Calculated properties

Task: estimate the r2SCAN result for rhombohedral YMgZn$_{17}$ (R3m, rhombohedral).
Answer: E$_{form}$ -0.2 eV per atom

Task: estimate the r²SCAN+rVV10 result for orthorhombic chromium trioxide (Ama2, orthorhombic).
Answer: gravimetric heat capacity at constant volume (298 K) 0.696 J/(g K)

Experiment gives Be2SiO4 (R-3) a volume of 8.85 Å³/atom (diffraction).
Q: What does r2SCAN give for Be2SiO4 (R-3)?
A: The volume per atom is 9 Å³/atom.

Task: estimate the r²SCAN+rVV10 with HSE06 band edges result for ML MoSSe (S side down)/Au(110) (remark: this method failed a lab check: a barrier's change between two contacts, against spectra).
Answer: Schottky barrier Φ$_n$ 0.358 eV and Schottky barrier Φ$_p$ 1.589 eV

Task: estimate the r²SCAN+rVV10 result for orthorhombic Rb$_6$H$_4$Se (Cmcm, orthorhombic).
Answer: effective hole mass parallel to a 0.77 m_0

Task: estimate the PBEsol result for orthorhombic ScPtCoCu (Pmmm, orthorhombic).
Answer: volume per atom 14 Å³/atom

Task: estimate the r²SCAN+rVV10 result for monoclinic Rb$_2$HgZn$_2$Se$_4$ (C2/m, monoclinic).
Answer: ⟨q$_{Bader}$⟩(Rb) 0.80 e, ⟨q$_{Bader}$⟩(Hg) 0.48 e, ⟨q$_{Bader}$⟩(Zn) 0.80 e and ⟨q$_{Bader}$⟩(Se) -0.92 e

Q: What does r2SCAN give for CsCl-type ErMg (remark: metallic, and in good metals electrons carry most of the heat)?
A: The Pugh's ratio B/G is 1.78, the speed of sound (longitudinal) is 3.67 km s⁻¹, the transverse speed of sound is 2.08 km s⁻¹, the mean sound velocity v$_m$ is 2.32 km s⁻¹, the Debye characteristic temperature is 231 K and the κ$_{ph}$,min is 0.49 W m⁻¹ K⁻¹.